Calculated properties

r2SCAN run on ScZr₃Pd₁₂ (P4/mmm, no. 123) finished: states at the Fermi level per eV per atom of its element (Sc 3d) = 0.097, states at the Fermi level per eV per atom of its element (Zr 4d) = 0.13, states at the Fermi level per eV per atom of its element (Pd 4d) = 0.015
r2SCAN+rVV10 run on PtAsS₄ (C2/m, no. 12), 600 K finished: frequency below which heat is carried (50%) = 58 cm-1, frequency below which heat is carried (90%) = 142 cm-1
r2SCAN run on dicesium trisulfide (Cmc2₁, no. 36) (remark: signs depend on the cell's orientation) finished: second-harmonic coefficient (d33) = 28.2 pm/V, second-harmonic coefficient (d31) = 18.9 pm/V, second-harmonic coefficient (d32) = 3.85 pm/V
r2SCAN run on Cu₂TiSn (P4/mmm, no. 123) finished: field gradient Vzz (Cu) = 1.62 ×10²¹ V/m², field gradient's asymmetry (Cu) = 0.60, quadrupole coupling size (Cu) = 8.60 MHz, highest NQR line (Cu) = 4.55 MHz, field gradient Vzz (Ti) = -1.25 ×10²¹ V/m², field gradient's asymmetry (Ti) = 0.00
r2SCAN+rVV10 run on MgGaAlTe₂Se₂ (C2, no. 5), 600 K finished: lattice thermal conductivity (a) = 2.5 W/(m K), lattice thermal conductivity (b) = 2.9 W/(m K), lattice thermal conductivity (c) = 2.5 W/(m K)
HSE06 run on strontium stannate (P2₁/m, no. 11) finished: computed band gap = 3.93 eV; vs observed: SrSnO3 (Pnma): band gap = 4.0 eV (approximate value)
r2SCAN with HSE06 band edges run on lithiowodginite (LiTa₃O₈), lithium on the tantalum site, crystallographic site 8f, atomic coordinates (0.24, 0.09, 0.75) finished: unpaired electrons (charge +3) = 1, unpaired electrons (charge +2) = 0.00, unpaired electrons (charge +1) = 1, unpaired electrons (charge -1) = 1, unpaired electrons (charge -2) = 0.00, unpaired electrons (charge -4) = 0.00
r2SCAN shifted to the HSE06 gap run on K₂Th(BO₃)₂ (R-3m, no. 166) finished: refractive index at long wavelengths = 1.67, electronic permittivity = 2.80, refractive index at 589 nm = 1.69, birefringence at long wavelengths = 0.061, birefringence at 589 nm = 0.065, Abbe number = 56
LDA run on SrMgSn (Pnma, no. 62) finished: volume = 27.6 Å³ per atom; vs observed: volume = 29.35 Å³/atom (diffraction)
HSE06 run on zinc-blende mercuric selenide, +1% isotropic strain within the (110) plane finished: computed band gap = 0.00 eV; vs observed: unstrained HgSe (F-43m): band gap = 0.0 eV (zero-gap material)
r2SCAN run on yttrium(III) sulfide (Pnma, no. 62) finished: static dielectric constant = 17.2
r2SCAN run on K₅As₃O₁₀ (P2₁2₁2₁, no. 19) finished: mean Bader basin volume (K) = 19.9 Å³, mean Bader basin volume (As) = 8.3 Å³, mean Bader basin volume (O) = 18.1 Å³
r2SCAN+rVV10 run on La₃AsP₂ (I4/mmm, no. 139) finished: mean Bader charge (La) = 1.70 e, mean Bader charge (As) = -1.66 e, mean Bader charge (P) = -1.73 e
LDA run on Ca₄ZnO₅ (I4, no. 79) finished: computed smallest direct gap = 3.139 eV
r2SCAN shifted to the HSE06 gap run on Tb4Si3S12 (P21/c) finished: refractive index at long wavelengths = 2.33, electronic permittivity = 5.41, refractive index at 589 nm = 2.43, birefringence at long wavelengths = 0.027, birefringence at 589 nm = 0.035, Abbe number = 18
r2SCAN run on CaMgF₄ (P2₁/c, no. 14) finished: density = 3.15 g/cm³, energy above competing phases = 25 meV/atom, cohesive energy = 5.23 eV/atom
GW (G0W0 from r2SCAN) run on HfZr2TiO8 (I-42m), +2% biaxial strain in the (001) plane finished: computed band gap = 5.35 eV
MACE-MPA-0 (machine-learned potential) run on Zr₄NbN₄ (I4/m, no. 87) finished: bulk modulus = 214 GPa
PET-MAD-S 1.6 (machine-learned potential) run on W₃SiGe₅ (C2, no. 5), shear strain of +5.4% between the [001] and [010] directions finished: lowest optical phonon at the zone centre (negative if imaginary) = 119.1 cm⁻¹
HSEsol run on Y5PtZn4 (P4/mmm), (101) surface, 6.9 Å film finished: computed band gap = 0.00 eV
vdW-DF-cx run on hafnium diantimonide (P4/nmm, no. 129) finished: density of states within about 0.4 eV of the Fermi level = 0.356 states/eV per atom
DSH run on RbC₂N₂Br (C2/m, no. 12), (001) biaxial strain, ε∥ = -2.25%, ε⊥ = 0 finished: computed band gap = 9.39 eV
r2SCAN with spin–orbit coupling run on zinc(II) selenide (R3m, no. 160), p-type carriers finished: Seebeck coefficient at 300 K (doping 1e+18 per cm³) = 490 μV/K, Seebeck coefficient at 300 K (doping 1e+19 per cm³) = 299 μV/K, Seebeck coefficient at 300 K (doping 1e+20 per cm³) = 136 μV/K, Seebeck coefficient at 300 K (doping 1e+21 per cm³) = 37 μV/K
HSE03 run on VCr₇ (I4/mmm, no. 139) finished: density of states within about 0.2 eV of the Fermi level = 0.459 states/eV per atom